## Ni2MnTe3 (P21/m)
r²SCAN+rVV10 results
energy above the convex hull: 49 meV per atom
E_coh: 3.75 eV per atom
N(E_F): 0.62 per eV per atom
bare Sommerfeld coefficient: 8.76 mJ/(mol K²)
crystallographic density D_x: 6.98 g cm⁻³
formation energy E_f calculated with spin–orbit coupling (SOC): -0.274 eV per atom

## Cd3Te2S (No. 156)
r²SCAN+rVV10 results
lattice vibrational entropy at 50 K: 57.0 J/(mol K)
lattice vibrational entropy at 100 K: 121.2 J/(mol K)
lattice vibrational entropy at 200 K: 209.4 J/(mol K)
lattice vibrational entropy at 298 K: 265.8 J/(mol K)
lattice vibrational entropy at 600 K: 368.4 J/(mol K)
lattice vibrational entropy at 1000 K: 444.6 J/(mol K)

## AgIn with 3 of 10 Ag atoms replaced by Cu and 3 of 10 In atoms by Sn
r²SCAN results
remark: it fails the test of stability
relative volume change upon formation from the pure elements: -2.26 %
enthalpy of formation: 0.0199 eV/atom
energy relative to competing phases: 0.070 eV/atom

## Zr2Ni3Si4 (No. 64)
r²SCAN results
energy above the convex hull: 9 meV per atom
E_coh: 5.70 eV per atom
N(E_F): 0.35 per eV per atom
bare Sommerfeld coefficient: 7.29 mJ/(mol K²)
crystallographic density D_x: 6.42 g cm⁻³

## PdGa with 4 of 12 Pd atoms replaced by Fe and 2 of 12 Ga atoms by In
r²SCAN results
remark: it fails the test of stability
relative volume change upon formation from the pure elements: -12.4 %
enthalpy of formation: -0.391 eV/atom
energy relative to competing phases: 0.094 eV/atom

## Er3GaS6 (Cmc21)
r²SCAN results
C_V at 50 K: 63 J/(mol K)
C_V at 100 K: 137 J/(mol K)
C_V at 200 K: 206 J/(mol K)
C_V at 298 K: 228 J/(mol K)
C_V at 600 K: 244 J/(mol K)
C_V at 1000 K: 247 J/(mol K)

## Pd2Ni (No. 71), (001)-oriented surface, film 12.2 angstroms in thickness
PBEsol+DMFT results
Sommerfeld coefficient γ: 27.798 mJ/(mol K²)

## V3AlC (No. 63)
r²SCAN results
C_V at 50 K: 9.0 J/(mol K)
C_V at 100 K: 39.0 J/(mol K)
C_V at 200 K: 79.5 J/(mol K)
C_V at 298 K: 98.0 J/(mol K)
C_V at 600 K: 116.5 J/(mol K)
C_V at 1000 K: 121.5 J/(mol K)

## CaCo2Si2 (No. 139), +2% axial strain in the [110] direction
PBEsol+DMFT results
Sommerfeld coefficient γ: 6.375 mJ/(mol K²)

## RuRh (No. 123)
PET-OMAD-S (machine-learned potential) results
mean coefficient of linear thermal expansion at T = 300 K: 8.095 ×10⁻⁶ K⁻¹
Gruneisen gamma at 300 K: 2.498
heat capacity at constant pressure (300 K): 47.76 J/(mol K)
S(298.15 K): 59.98 J/(mol K)

## TaNb3Au8 (No. 71)
PBEsol+DMFT results
Sommerfeld coefficient γ: 9.92 mJ/(mol K²)

## SrYSn6 (No. 123)
r²SCAN results
energy above the convex hull: 72 meV per atom
E_coh: 3.58 eV per atom
N(E_F): 0.40 per eV per atom
bare Sommerfeld coefficient: 7.60 mJ/(mol K²)
crystallographic density D_x: 6.82 g cm⁻³
formation energy E_f calculated with spin–orbit coupling (SOC): -0.395 eV per atom

## TaRh3, (111) film, roughly 11 Å in thickness, outermost Rh sites occupied by Pd
PBEsol+DMFT results
Sommerfeld coefficient γ: 9.392 mJ/(mol K²)

## La2Ag5Cl12 (No. 2)
r²SCAN+rVV10 results
energy above the convex hull: 49 meV per atom
E_coh: 3.65 eV per atom
N(E_F): 0.24 per eV per atom
bare Sommerfeld coefficient: 10.8 mJ/(mol K²)
crystallographic density D_x: 4.47 g cm⁻³

## Ba3ZnTa2O9 (P-3m1)
r²SCAN results
C_V at 50 K: 68 J/(mol K)
C_V at 100 K: 159 J/(mol K)
C_V at 200 K: 260 J/(mol K)
C_V at 298 K: 306 J/(mol K)
C_V at 600 K: 354 J/(mol K)
C_V at 1000 K: 366 J/(mol K)

## Ta2W, (001) film, roughly 10 Å in thickness, outermost Ta sites occupied by Ti
PBEsol+DMFT results
Sommerfeld coefficient γ: 5.154 mJ/(mol K²)

## AgAu10Ga2 (No. 69)
r²SCAN results
energy above the convex hull: 79 meV per atom
E_coh: 3.30 eV per atom
N(E_F): 0.27 per eV per atom
bare Sommerfeld coefficient: 8.2 mJ/(mol K²)
crystallographic density D_x: 14.96 g cm⁻³
formation energy E_f calculated with spin–orbit coupling (SOC): -0.012 eV per atom

## PaSbTe (No. 129)
r²SCAN+rVV10 results
energy above the convex hull: 0.0 meV per atom
E_coh: 4.92 eV per atom
N(E_F): 0.41 per eV per atom
bare Sommerfeld coefficient: 2.88 mJ/(mol K²)
crystallographic density D_x: 9.32 g cm⁻³
formation energy E_f calculated with spin–orbit coupling (SOC): -0.864 eV per atom

## Ag3Ga4 (No. 2)
r²SCAN results
energy above the convex hull: 57 meV per atom
E_coh: 2.80 eV per atom
N(E_F): 0.28 per eV per atom
bare Sommerfeld coefficient: 4.55 mJ/(mol K²)
crystallographic density D_x: 8.17 g cm⁻³

## zinc-blende SiGe
r²SCAN results
mean coefficient of linear thermal expansion at T = 300 K: 4.366 ×10⁻⁶ K⁻¹
Gruneisen gamma at 300 K: 0.667
heat capacity at constant pressure (300 K): 42.86 J/(mol K)
S(298.15 K): 49.12 J/(mol K)

## Ca8Pd2Cu (No. 8)
r²SCAN results
energy above the convex hull: 88 meV per atom
E_coh: 2.86 eV per atom
N(E_F): 0.64 per eV per atom
bare Sommerfeld coefficient: 16.6 mJ/(mol K²)
crystallographic density D_x: 2.87 g cm⁻³

## Hf4MoZn3 (No. 123)
r²SCAN results
energy above the convex hull: 11 meV per atom
E_coh: 4.66 eV per atom
N(E_F): 0.50 per eV per atom
bare Sommerfeld coefficient: 9.52 mJ/(mol K²)
crystallographic density D_x: 11.63 g cm⁻³
formation energy E_f calculated with spin–orbit coupling (SOC): -0.225 eV per atom

## Rb3AsSe4 (No. 62)
r²SCAN+rVV10 results
lattice vibrational entropy at 50 K: 81.6 J/(mol K)
lattice vibrational entropy at 100 K: 175.2 J/(mol K)
lattice vibrational entropy at 200 K: 296.0 J/(mol K)
lattice vibrational entropy at 298 K: 371.2 J/(mol K)
lattice vibrational entropy at 600 K: 508.0 J/(mol K)
lattice vibrational entropy at 1000 K: 609.6 J/(mol K)

## Mn3Si (No. 223), double counting: fixed, bands: pbesol, kelvin: 600
PBEsol+DMFT at 600 K with a fixed double counting, paramagnetic results
calculated paramagnetic-phase band gap from dynamical mean-field theory: 0.0 eV
DMFT mass renormalization: 1.90
DMFT electronic specific heat coefficient per formula unit: 34.9 mJ/(mol K²)
largest long-lived local moment along one axis in paramagnetic DMFT: 0.77 μB
highest DMFT-calculated instantaneous local moment along the quantization axis: 2.09 μB
experimental value: Mn3Si (Fm-3m): band gap 0 eV (metallic, no gap), Sommerfeld coefficient 68.8 mJ/(mol K²) (roughly, at low temperatures, from the heat capacity, on a polycrystal)